| Formula | Space group | System | Method | Remark | Result | lab value |
|---|---|---|---|---|---|---|
| Ca3Hf2ZrP6 | C2/m | - | r²SCAN | - | permittivity at 633 nm (ε1) 4.7; permittivity at 633 nm (ε2) 16 | - |
| černýite (CCdTS) | - | - | r2SCAN + spin-orbit coupling | - | valence split off energy 0.058 eV; valence spin splitting 1 meV; valence spin splitting coefficient α 0.13 eV Å; conduction spin splitting 1 meV; conduction spin splitting coefficient α 0.23 eV Å | - |
| ScSeS | P-1 | - | r2SCAN + spin-orbit coupling | - | undoped Seebeck coefficient with scattering by density of states (900 K) 348 μV/K | - |
| Sc5TiAu4 | P4/mmm | - | r²SCAN | - | electrons per atom (filled shells, Sc 3d) 1.9; band centre from the Fermi level (filled shells, Sc 3d) -2.05 eV; electrons per atom (filled shells, Ti 3d) 2.9; band centre from the Fermi level (filled shells, Ti 3d) -0.83 eV; electrons per atom (filled shells, Au 5d) 9.6; band centre from the Fermi level (filled shells, Au 5d) -5.21 eV | - |
| Ge2IBr3 | C2/m | - | r2SCAN+rVV10 | - | electron mass within layers 0.31 m_e; electron density of states mass 0.57 m_e; effective density of conduction states at 300 K 1.1e+19 per cm³; distance to the next conduction band 0.49 eV; hole mass 1.7 m_e; hole mass within layers 1.6 m_e | - |
| Fr2PdH6 | Fm-3m | - | r²SCAN | - | electron density of states mass 2.5 m_e; effective density of conduction states at 300 K 9.9e+19 per cm³; distance to the next conduction band 1.33 eV; hole mass 2.3 m_e; hole density of states mass 10 m_e; effective density of valence states at 300 K 8.5e+20 per cm³ | - |
| La5Gd3O12 | P1 | - | r²SCAN | - | electron density of states mass 0.55 m_e; effective density of conduction states at 300 K 1e+19 per cm³; distance to the next conduction band of its spin 0.28 eV; distance to the conduction bottom of the other spin 0.03 eV; hole mass 7.6 m_e; hole density of states mass 6.0 m_e | - |
| Ba2Au3Al5 | Ibam | - | r²SCAN | - | states at the Fermi level per eV per atom of its element (Ba 5d) 0.66; states at the Fermi level per eV per atom of its element (Au 5d) 0.097; states at the Fermi level per eV per atom of its element (Al 3p) 0.52 | - |
| ScNiAlN | P4/nmm | - | r2SCAN+rVV10 | - | volume 12.7 Å³ per atom | - |
| LaPtAl | C2/m | - | MACE-MPA-0 (machine-learned potential) | - | shear modulus (Hill average) 26.52 GPa; Young's modulus (Hill average) 70.65 GPa; Poisson's ratio (Hill average) 0.332; longitudinal speed of sound in a polycrystal 3.538 km/s; transverse speed of sound in a polycrystal 1.774 km/s; elastic Debye temperature 206.2 K | - |
| film of amorphous Dy0.6Hf0.4O1.46N0.16 on GaN | - | - | r²SCAN | a learned potential made the glass | insulator density 8.693 g/cm³; insulator's optical permittivity 4.218 | - |
| Y3VCo8 | R3m | - | r²SCAN | - | magnetic moment 0.74 μB per atom | - |
| CuZnTe2 | P3m1 | - | LDA | - | density of states within about 0.2 eV of the Fermi level 0.503 states/eV per atom; mean Fermi velocity 4.634 10⁵ m/s | - |
| ScPd9Ga2 | P4/mmm | - | r²SCAN | - | wavelength (dip in reflectance) 650 nm; reflectance (dip in reflectance) 55 % | - |
| wurtzite beryllia | P63mc | +1.5% (11-20) biaxial strain | r²SCAN | - | volume 7.0 Å³ per atom | unstrained BeO (P63mc): volume 6.90 Å³/atom (diffraction) |
| Zr3Pd3Sb4 | I-43d | - | r²SCAN | - | electrons per atom (filled shells, Sb 5p) 3.6; band centre from the valence band top (filled shells, Sb 5p) -3.06 eV | - |
| C16H12F3NO3 | P-1 | - | r2SCAN+rVV10 | - | volume 9.6 Å³ per atom | - |
| MgCd3ZnTe5 | Cm | neutral Te vacancy defect (VTe) (next to 3 Cd and 1 Mg), 30-site supercell | PBE0@PBE | - | theoretical widest gap near the Fermi level 2.368 eV; theoretical gap between filled and empty levels 2.368 eV | - |
| Nb2Co | I4/mcm | - | r²SCAN | - | absorption of a small sphere in water (400 to 700 nm) 10 μm²/μm³; absorption of a small sphere in water (700 to 1350 nm) 3.1 μm²/μm³ | - |
| Sr3ZnNiO6 | R-3c | - | r2SCAN+U | - | electrons per atom (filled shells, Zn 3d) 9.9; band centre from the valence band top (filled shells, Zn 3d) -4.57 eV; electrons per atom (filled shells, Ni 3d) 8.0; band centre from the valence band top (filled shells, Ni 3d) -3.66 eV; electrons per atom (filled shells, O 2p) 5.2; band centre from the valence band top (filled shells, O 2p) -1.94 eV | - |
| KCd4As3 | R-3m | - | r2SCAN+rVV10 | - | bulk over shear modulus 1.86; longitudinal sound speed 3.52 km/s; transverse sound speed 1.97 km/s; mean sound speed 2.19 km/s; Debye temperature 221 K; minimum lattice thermal conductivity 0.47 W/(m K) | - |
| WTeO6 | R-3 | neutral O vacancy defect (VO), oxygen chemical potential at its upper limit | r²SCAN | - | formation energy 1.85 eV | - |
| (11-24) TiIrZn surface | P63/mmc | - | r²SCAN | - | work function 4.18 eV | - |
| Na4Cu3FeO8 | C2/m | - | r2SCAN+U | the magnetic order is undecided | largest atomic moment 3.19 μB; magnetisation 0.33 T; size of the spin polarisation at Fermi level 99 %; lead of parallel spins over the best other order -1 meV per magnetic atom | - |
| (011) scandium thiophosphate surface | P-1 | outermost layer S, subsurface S and Sc, from the bulk band edges | HSE | - | surface ionization energy 7.02 eV | - |
| Sc2Rh4ZnAl | P4/mmm | - | r²SCAN | - | interband ε2 (3 eV) 12; interband ε2 (5 eV) 14 | - |
| rock-salt indium(III) arsenide | - | - | r²SCAN | - | shear modulus 32.6 GPa; Young's modulus 85.1 GPa; Poisson ratio 0.30; density 6.86 g/cm³; hydrostatic bulk modulus 72.1 GPa; universal anisotropy index 1.0 | bulk modulus 40.6 GPa (6-coordinate, high-pressure phase); InAs (F-43m): shear modulus 30.5 GPa (isotropic average), Young's modulus 74 GPa, Poisson's ratio 0.3; InAs (zincblende, F-43m): density 5.7 g/cm³ (298 K) |
| TiNb2Sb | Ama2 | - | r²SCAN | - | elastic constant (C11) 254 GPa; elastic constant (C12) 117 GPa; elastic constant (C13) 120 GPa; elastic constant (C22) 236 GPa; elastic constant (C23) 129 GPa; elastic constant (C33) 229 GPa | - |
| Zr2Co3CuAl2 | P3m1 | - | r²SCAN | - | magnetic moment 0.00 μB per atom | - |
| R-3m RbLaO2(0001) on P-3m1 MgBr2(0001) | - | - | r2SCAN+rVV10 | - | work of separation 0.148 J/m²; shortest distance across 3.73 Å; interface dipole -0.369 eV | - |
| amorphous Si81N12O7 (at.%, density 2.475 g/cm³) | - | - | r2SCAN+rVV10 | a learned potential made the glass | harmonic heat capacity (500 K) 0.860 J/(g K); harmonic heat capacity (600 K) 0.891 J/(g K) | - |
| aluminum orthovanadate | P63mc | - | HSE | - | theoretical least direct gap 4.95 eV; theoretical band gap with spin-orbit coupling 4.94 eV | - |